formula	space group	case	functional	remark	result	expt.
monoclinic TlCuHfS3	#11	-	r²SCAN	-	net moment 0.00 μB/atom	-
orthorhombic SrCaCuSi3	#69	-	r²SCAN	-	permittivity at 633 nm (ε1) 10; permittivity at 633 nm (ε2) 13	-
orthorhombic SbSe	#44	-	r2SCAN + SOC	The undoped crystal's own electrons and holes change the coefficient by 10 μV/K or more up to 10²⁰ per cm³ at 300 K, up to 10²⁰ at 600 K and up to 10²⁰ at 900 K, and the second set's often at heavier doping and lower temperature too. Those values, of which some even have their sign reversed, hang on the overlap, and on giving electrons and holes the same relaxation time. r2SCAN can close a real gap. HSE06 gives these bands a gap of 0.02 eV	undoped Seebeck coefficient (c, 300 K) 28 μV/K; undoped Seebeck coefficient (c, 600 K) 8 μV/K; undoped Seebeck coefficient (c, 900 K) -7 μV/K	-
Ti5MoCo4	P4/mmm	-	r²SCAN	-	bulk modulus 162 GPa	-
trigonal Zr3SSe5	#156	-	r2SCAN+D3(BJ)	without LO-TO splitting	top optical phonon 315 cm-1	-
La3AuO6	P2/m	-	r²SCAN	-	mean electron mass 1.40 m_e	-
monoclinic C12H12CoO6	#14	-	r2SCAN+rVV10	-	effective density of valence states at 300 K 2.5e+20 per cm³; distance to the next valence band of its spin 0.00 eV; distance to the valence top of the other spin 0.69 eV	-
half-Heusler TaRhSn	-	-	r²SCAN	-	electron Frohlich coupling 0.201; electron polaron binding 6.2 meV; electron polaron mass 0.29 m_e; hole Frohlich coupling 0.377; hole polaron binding 12 meV; hole polaron mass 1.2 m_e	-
cubic Y4AlSb	#216	-	r²SCAN	-	volume 28.4 Å³/atom	-
tetragonal ordered Hf2.5Zr0.5Zn2	#123	-	r²SCAN	-	absorption of a small sphere in water (400 to 700 nm) 13 μm²/μm³; absorption of a small sphere in water (700 to 1350 nm) 4.6 μm²/μm³	-
VCo3	Pm-3m	-	r²SCAN	-	rms displacement along one axis at 298 K (V) 0.071 Å; rms displacement along one axis at 298 K (Co) 0.067 Å	-
orthorhombic SrCaAl4O8	#44	-	r²SCAN	-	rms displacement along one axis at 298 K (Sr) 0.104 Å; rms displacement along one axis at 298 K (Ca) 0.083 Å; rms displacement along one axis at 298 K (Al) 0.071 Å; rms displacement along one axis at 298 K (O) 0.094 Å	-
Li3YNp2Se6	C2/m	-	r²SCAN	-	mean Bader basin volume (Li) 4.2 Å³; mean Bader basin volume (Y) 15.1 Å³; mean Bader basin volume (Np) 21.7 Å³; mean Bader basin volume (Se) 36.5 Å³	-
tetragonal La2Rh4Ge3Bi	#115	-	r²SCAN	-	electrons per atom (filled shells, Bi 6p) 3.0; band centre from the Fermi level (filled shells, Bi 6p) -3.86 eV	-
monoclinic CaAc2ZrO6	#14	-	r²SCAN	-	hole mass (at 4° from a) 3.3 m_e; hole mass (at 4° from the normal to the ab plane) 4.3 m_e; hole mass (along b) 5.0 m_e	-
rhombohedral RbBiSeS	#160	-	r2SCAN+rVV10 shifted to the HSE06 gap	-	refractive index at 589 nm (across c) 3.37; refractive index at 589 nm (along c) 2.91	-
monoclinic Cu2CdSnTeSe3	#8	Sb replacing Sn, optimal growth conditions for forming the defect	r2SCAN+rVV10 with HSE06 band edges	-	formation energy with Fermi level at valence band top (charge +1) 0.42 eV; formation energy with Fermi level at valence band top (charge 0) 0.85 eV; formation energy with Fermi level at valence band top (charge -1) 1.69 eV	-
orthorhombic La2NiGaSi2	#44	-	r²SCAN	-	mass that the first step takes up as Ni 12.7 %	-
Sr2PtSbO6	C2/m	121Sb Mössbauer spectrum	r²SCAN	-	isomer shift against InSb (Sb) 7.14 mm/s; quadrupole coupling (Sb) 8.43 mm/s; field gradient Vzz (Sb) -19.2 ×10²¹ V/m²; field gradient's asymmetry (Sb) 0.02	-
tetragonal NaInTe2	#140	-	rVV10	-	lattice constant a 8.388 Å; lattice constant c 7.311 Å	a = 8.33 Å
TiAlN2(001) [rock salt (100)] covered by AuSn(10-11)	-	-	r2SCAN+rVV10	-	work of separation 1.69 J/m²; shortest distance across 2.39 Å; contact potential 2.96 eV	-
amorphous Co62Si14P24	-	-	r²SCAN	a learned potential made the glass; this method failed its lab check	vibrational thermal conductivity at 300 K 0.77 W/(m K)	-
trigonal Rb2LaScS4	#164	same cell size and shape as Rb2YScS4	r²SCAN	-	mean distance to the nearest neighbour 2.866 Å; mean distance from the La site to its 6 nearest neighbours 2.835 Å	-
monoclinic Fe2B	#12	-	HSE	-	calculated band gap 0.00 eV	Fe2B (I4/mcm): band gap = 0 eV (a metal, no gap)
tetragonal HfNi2Pd	#123	-	r²SCAN	-	mean Bader basin volume (Hf) 12.1 Å³; mean Bader basin volume (Ni) 13.0 Å³; mean Bader basin volume (Pd) 16.8 Å³	-
monoclinic Ba3SrZn2Bi2Sb2	#6	-	DFT-LDA	-	density of states within about 0.2 eV of the Fermi level 0.124 states/eV per atom	-
Cu3NbTeSe3	R3m	-	r²SCAN	-	highest phonon frequency 319 cm-1; highest longitudinal phonon frequency at gamma 317 cm-1; mean phonon frequency 153 cm-1; Debye temperature of the mean phonon frequency 293 K; widest phonon gap 63 cm-1; zero point energy 28.4 meV/atom	-
CoCu8	I4/mmm	(001) surface, 3.6 Å film	r²SCAN	-	spin polarisation near the Fermi level -17.14 %; largest spin moment on one atom 1.994 μB	-
hexagonal YHf3N4	#194	-	r²SCAN	-	rms displacement along one axis at 298 K (Y) 0.052 Å; rms displacement along one axis at 298 K (Hf) 0.054 Å; rms displacement along one axis at 298 K (N) 0.061 Å	-
orthorhombic YCoC2	#38	neutral Co vacancy defect, Co-rich limit	r²SCAN	-	unrelaxed formation energy 1.76 eV; change of net moment 0.0 μB	-
tetragonal SrAu2Zn9	#141	-	r²SCAN	-	bulk modulus 90 GPa	-
trigonal MnPt2Se6	#162	-	r²SCAN	-	calculated band gap 0.39 eV	-